{"formula": "CuFeBr3Cl", "sg": "#1", "xc": "r²SCAN+U+rVV10", "distance to the convex hull [meV per atom]": 82, "calculated density [g/cm^3]": 4.08}
{"formula": "AgIn3Sb2Te2", "sg": "#115", "case": "biaxially strained by +3% in the (001) plane", "xc": "GAM", "volume per atom [Å^3/atom]": 39.2}
{"formula": "MgHfCo4", "sg": "#216", "xc": "r²SCAN", "interband ε_2 at 0.5 eV": 65, "interband ε_2 at 0.75 eV": 77, "interband ε_2 at 1 eV": 56, "interband ε_2 at 1.25 eV": 48, "interband ε_2 at 1.5 eV": 26, "interband ε_2 at 2 eV": 21}
{"formula": "BaMgZnAl2", "sg": "#44", "xc": "r²SCAN", "ħω_p (intraband, unscreened) [eV]": 4.48, "lowest volume plasmon energy E_p [eV]": 11.04, "localized surface plasmon resonance quality factor −ε_1/ε_2 at 633 nm": 0.08, "solar absorptance α_s (opaque) [%]": 42, "visible light transmittance of a 10 nm film [%]": 22, "spectral width of the indefinite-permittivity range [eV]": 0.00}
{"formula": "C6H2Br2ClF", "sg": "P21/c", "xc": "r²SCAN+rVV10", "electric field gradient V_zz at Cl [×10²¹ V/m²]": 37.3, "quadrupole asymmetry parameter for chlorine": 0.15, "Cl quadrupolar coupling magnitude [MHz]": 73.6, "position of the highest-frequency peak in the chlorine NQR spectrum [MHz]": 37.0, "electric field gradient V_zz at F [×10²¹ V/m²]": 27.8, "quadrupole asymmetry parameter for fluorine": 0.19}
{"formula": "LaPtGe2", "sg": "#71", "case": "(103) slab", "xc": "r²SCAN", "electron work function [eV]": 3.58}
{"formula": "Cs2Cu3PdF12", "sg": "#166", "xc": "r²SCAN shifted to the HSE06 gap", "index of refraction at 589 nm for light polarized perpendicular to the c-axis": 1.81, "refractive index along the c axis at 589 nm": 2.07}
{"formula": "CsThTe2Br", "sg": "#11", "xc": "r²SCAN+rVV10", "calculated minimum direct band gap with spin-orbit coupling [eV]": 1.86}
{"formula": "HoNiSn", "sg": "#189", "xc": "r²SCAN", "CIELAB lightness L*": 76, "a* value": 7, "CIELAB yellow-blue coordinate b*": 5, "CIELAB chroma C*": 9}
{"formula": "Rh5GaAl2", "sg": "Pbam", "xc": "r²SCAN", "electric field gradient V_zz at Ga [×10²¹ V/m²]": 3.15, "quadrupole asymmetry parameter for gallium": 0.44, "Ga quadrupolar coupling magnitude [MHz]": 13.0, "position of the highest-frequency peak in the gallium NQR spectrum [MHz]": 6.72, "electric field gradient V_zz at Al [×10²¹ V/m²]": 1.27, "quadrupole asymmetry parameter for aluminum": 0.04}
{"formula": "NdBO3(101) [Pnma] deposited on AgYTe2(001) [P-421m]", "xc": "r²SCAN+rVV10 with HSE06 band edges", "remark": "4f levels left out", "VBO (NdBO3 relative to AgYTe2) [eV]": -3.30, "CBO (NdBO3 relative to AgYTe2) [eV]": 1.68}
{"formula": "Rb3Ag2PbCl9", "sg": "#164", "xc": "r²SCAN+rVV10", "occupation n_6p per Pb atom": 1.5, "occupation n_3p per Cl atom": 5.6, "band center ε_3p − E_F of occupied Cl states [eV]": -2.64}
{"formula": "Ca4AlN", "sg": "#63", "xc": "r²SCAN+rVV10", "d(log moment)/d(log volume)": 0.22, "bulk modulus B [GPa]": 36.9}
{"formula": "lithium monosilicide", "sg": "#88", "xc": "r²SCAN", "heat of formation [eV atom⁻¹]": -0.21, "measured": "formation enthalpy = -36.61 kJ/mol (powder, 298 K)"}
{"formula": "KNa2O(OH)", "sg": "#107", "xc": "r²SCAN", "conduction-band density-of-states effective mass [m₀]": 0.41, "effective density of states in the conduction band at room temperature [per cm³]": 6.6e+18, "E_CB2 − E_CB1 [eV]": 3.15, "hole effective mass [m₀]": 4.5, "valence-band density-of-states effective mass [m₀]": 24, "valence-band effective DOS at room temperature [per cm³]": 2.9e+21}
{"formula": "AgInTeS", "sg": "Cc", "xc": "r²SCAN + SOC", "remark": "The undoped crystal's own electrons and holes change the coefficient by 10 μV/K or more up to 10¹⁹ per cm³ at 900 K, and the second set's often at heavier doping and lower temperature too. Those values, of which some even have their sign reversed, hang on the gap, and on giving electrons and holes the same relaxation time. r2SCAN usually makes a gap too narrow. HSE06 gives these bands a gap of 1.09 eV", "undoped electrical conductivity over relaxation time along the best-conducting direction at 600 K [×10¹⁸ per Ω m s]": 0.0079, "undoped electrical conductivity over relaxation time along the best-conducting direction at 900 K [×10¹⁸ per Ω m s]": 0.12, "undoped σ/τ along the second-best conducting axis at 600 K [×10¹⁸ per Ω m s]": 0.0067, "undoped σ/τ along the second-best conducting axis at 900 K [×10¹⁸ per Ω m s]": 0.10, "smallest principal value of intrinsic σ/τ at 600 K [×10¹⁸ per Ω m s]": 0.0062, "smallest principal value of intrinsic σ/τ at 900 K [×10¹⁸ per Ω m s]": 0.097}
{"formula": "Pt3In2Sb", "sg": "#63", "xc": "r²SCAN", "average Bader charge of Pt [e]": -0.84, "average Bader charge of In [e]": 0.88, "average Bader charge of Sb [e]": 0.75}
{"formula": "Rb3CuF6", "sg": "#87", "xc": "r²SCAN", "distance to the convex hull [meV per atom]": 0.0, "atomisation energy per atom [eV atom⁻¹]": 3.69, "calculated density [g/cm^3]": 4.04}
{"formula": "Ba2CuSb2", "sg": "#12", "xc": "HSE", "calculated lowest direct bandgap [eV]": 0.20, "calculated SOC-corrected band gap [eV]": 0.12, "calculated minimum direct band gap with spin-orbit coupling [eV]": 0.18}
{"formula": "Na2HgOBr2", "sg": "Cmcm", "xc": "r²SCAN+rVV10 shifted to the HSE06 gap", "static index of refraction (electronic only)": 1.77, "electronic contribution to the dielectric constant": 3.12, "index of refraction at 589 nm": 1.81, "double refraction at long wavelengths": 0.108, "birefringence value (Δn) at λ = 589 nm": 0.118, "Abbe number V_d": 26}
{"formula": "BaLaTi2O6", "sg": "#123", "case": "at p = 10 GPa", "xc": "BLYP", "N(E) within ~0.2 eV of E_F [states/eV per atom]": 0.258}
{"formula": "CsYCrCl6", "sg": "C2", "xc": "r²SCAN+U+rVV10", "occupation n_5p per Cs atom": 6.0, "DOS-weighted average of E − E_VBM over occupied Cs 5p states [eV]": -8.00, "occupation n_4d per Y atom": 1.6, "occupation n_3d per Cr atom": 4.6, "DOS-weighted average of E − E_VBM over occupied Cr 3d states [eV]": -1.87, "occupation n_3p per Cl atom": 5.5}
{"formula": "SrMgCdN2", "sg": "#107", "xc": "HSE12s", "calculated band gap [eV]": 0.74}
{"formula": "BaAu2Sn2", "sg": "#129", "case": "(112) slab, AuSn termination above Ba2Au2Sn2", "xc": "r²SCAN", "average surface stress (f_xx + f_yy)/2 (positive in tension) [N/m]": 1.1}
{"formula": "Ca3Ag5Ga6", "sg": "#71", "xc": "r²SCAN", "CIELAB lightness L*": 85, "a* value": 0.00, "CIELAB yellow-blue coordinate b*": 2, "CIELAB chroma C*": 2}
{"formula": "Th2C2Sb", "sg": "C2/c", "case": "(31-1) surface", "xc": "r²SCAN", "electron work function [eV]": 3.08}
{"formula": "CuAsS2", "sg": "#62", "case": "electron transport", "xc": "r²SCAN + SOC", "remark": "The undoped crystal's own electrons and holes change the coefficient by 10 μV/K or more up to 10¹⁹ per cm³ at 600 K and up to 10²⁰ at 900 K, and the second set's often at heavier doping and lower temperature too. Those values hang on the gap, and on giving electrons and holes the same relaxation time. r2SCAN usually makes a gap too narrow", "max. power factor/τ (T = 300 K) [×10¹⁰ W/(m K² s)]": 27, "max. power factor/τ (T = 600 K) [×10¹⁰ W/(m K² s)]": 44, "max. power factor/τ (T = 900 K) [×10¹⁰ W/(m K² s)]": 55}
{"formula": "LiTlPb2I6", "sg": "R3", "xc": "r²SCAN+rVV10", "calculated lowest direct bandgap [eV]": 2.58, "calculated SOC-corrected band gap [eV]": 1.56}
{"formula": "Nb3B2", "sg": "P4/mbm", "case": "dilute Al solute", "xc": "r²SCAN", "remark": "it replaces Nb", "enthalpy of dissolution per solute atom at saturation [eV]": 0.93, "misfit volume ΔV [Å³ per solute atom]": -3.1}
{"formula": "ZrTiCu2Ge4", "sg": "P4mm", "xc": "r²SCAN", "compression modulus [GPa]": 126}
{"formula": "Cu2Sb-type manganese aluminum germanide", "case": "Si substituting for Al, substitution level 1/8", "xc": "mBEEF", "N(E) within ~0.4 eV of E_F [states/eV per atom]": 0.371, "spin polarization P close to the Fermi level [%]": 29.25, "cell spin magnetic moment [Bohr magnetons]": 19.47, "maximum local spin moment [Bohr magnetons]": 2.671}
{"formula": "Ba2MnF6", "sg": "I4/mmm", "xc": "r²SCAN+U", "valence-band separation E_v1 − E_v2 within the VBM spin channel [eV]": 0.41}